DFT results

zinc-blende ZnS / GW (G0W0@PBE) / computed lowest direct band-gap energy E_dir: 3.368 eV [measured: band gap 3.6 eV (sphalerite, at Γ)]
In4P3As in P-4m2, #115 / HSE06@PBE / computed lowest direct band-gap energy E_dir: 1.068 eV
anatase HfO2 / PBE0 / computed lowest direct band-gap energy E_dir: 7.142 eV [measured: HfO2 (monoclinic, P21/c): smallest direct gap 5.61 eV (powder, 300 K, diffuse reflectance)]
BiTeI in P3m1 / PBE+D3(BJ) / computed lowest direct band-gap energy E_dir: 1.151 eV [measured: BiTeI (P-3m1): band gap 0.38 eV]
CdZnF4, nanosheet, +3.6% uniaxial strain along a shortest lattice vector / PBE+SOC / computed lowest direct band-gap energy E_dir: 3.996 eV
SiGe(100) in Pmma, #51, 7.9 Å film, hydrogen-capped / HSEsol / computed lowest direct band-gap energy E_dir: 1.847 eV
PtK2 in Fm-3m / DFT-HSE06 / computed lowest direct band-gap energy E_dir: 2.336 eV
tetragonal ZrOS in P4/nmm, -2.4% biaxial strain in the (110) plane / DFT-HSE06 / computed lowest direct band-gap energy E_dir: 1.616 eV
α-ZnP2 in P43212, (001) surface, 18.4 Å film / HSE06@PBE / computed lowest direct band-gap energy E_dir: 2.466 eV [measured: bulk ZnP2 (P43212): smallest direct gap 2.46 eV (at an unstated temperature)]
wurtzite BP in P63mc, #186, +3% uniaxial strain along [0001] / HSE06@PBE / computed lowest direct band-gap energy E_dir: 3.443 eV [measured: BP (F-43m): smallest direct gap 4.25 eV (film, photo- and electroreflectance)]
In3GaSe2S2 in P3m1, -3% biaxial strain in the (0001) plane / HSE06@PBE / computed lowest direct band-gap energy E_dir: 1.909 eV
B1 PbTe, at 2 GPa / GLLB-SC / computed lowest direct band-gap energy E_dir: 1.181 eV [measured: PbTe (rocksalt, Fm-3m) at ambient pressure: smallest direct gap 0.32 eV (300 K)]
SnBiSbTe4 in R3m, #160 / WC / computed lowest direct band-gap energy E_dir: 0.242 eV
YGaN2 in P-4m2, +0.75% biaxial strain in the (110) plane / DFT-PBE / computed lowest direct band-gap energy E_dir: 1.797 eV
TiSiC2 in P-4m2, #115, -1% biaxial strain in the (110) plane / DFT-HSE06 / computed lowest direct band-gap energy E_dir: 1.028 eV
Ge3N2P2 in P21/m, #11 / DFT-r2SCAN / computed lowest direct band-gap energy E_dir: 1.162 eV
rock-salt MgSe in Fm-3m, #225, +3% uniaxial strain along [110] / HSE06@PBE / computed lowest direct band-gap energy E_dir: 3.256 eV [measured: unstrained MgSe (zinc blende, F-43m): band gap 4.05 eV (300 K)]
rock-salt RbCl / PBEsol+D3(BJ) / computed lowest direct band-gap energy E_dir: 5.230 eV [measured: band gap 8.2 eV (NaCl type)]
6H-SiC in P63mc, +1.6% uniaxial strain along [0001], other dimensions held / PBE0@PBE / computed lowest direct band-gap energy E_dir: 4.772 eV [measured: unstrained SiC (3C, F-43m): smallest direct gap 6.0 eV (298 K)]
rock-salt KI(001), 18.0 Å film / HSE06@PBE / computed lowest direct band-gap energy E_dir: 4.787 eV [measured: bulk KI (rocksalt, Fm-3m): band gap 6.2 eV]
HfSi5N8 in Pm / HSE06@PBE / computed lowest direct band-gap energy E_dir: 4.448 eV
ZnO in F-43m, #216 / DFT-HSE06 / computed lowest direct band-gap energy E_dir: 2.377 eV [measured: band gap 3.27 eV (zinc blende)]
B1 BaSe, at 2 GPa / GW (G0W0@PBE) / computed lowest direct band-gap energy E_dir: 3.180 eV [measured: BaSe (NaCl structure, Fm-3m) at ambient pressure: smallest direct gap 3.66 eV (2 K, at X)]
β-Li3N, +3% uniaxial strain along [1-100] / HSE06@PBE / computed lowest direct band-gap energy E_dir: 3.302 eV
3C-GaP, at 1.5 GPa / MS2 / computed lowest direct band-gap energy E_dir: 2.401 eV [measured: GaP (F-43m) at ambient pressure: smallest direct gap 2.77 eV (298 K, spectroscopic ellipsometry)]
AlBNP in P3m1, #156, -1.5% uniaxial strain along [1-100] / DFT-HSE06 / computed lowest direct band-gap energy E_dir: 2.134 eV
InAlN2 in P3m1, #156, +0.8% biaxial strain in the (0001) plane / AM05 / computed lowest direct band-gap energy E_dir: 1.039 eV [measured: Al0.5In0.5N (alloy, wurtzite, P63mc): optical gap 2.56 eV (film, sputtered on sapphire, degenerate n-type 10^20-10^21 cm-3, Burstein-Moss shifted)]
CsNaS in P4/nmm, #129, at 1 GPa / DFT-r2SCAN / computed lowest direct band-gap energy E_dir: 3.126 eV
Mg4Se3Te(010) in Cm, #8, 4.3 Å film / HSE06+D3(BJ) / computed lowest direct band-gap energy E_dir: 3.884 eV
SnSSe in C2/m, sheet, 1 layer / DFT-HSE06 / computed lowest direct band-gap energy E_dir: 1.678 eV
cubic CsPbBr3 / GW (G0W0@PBE) / computed lowest direct band-gap energy E_dir: 2.189 eV
MgZnIn4O8 in F-43m, #216 / LAK / computed lowest direct band-gap energy E_dir: 2.303 eV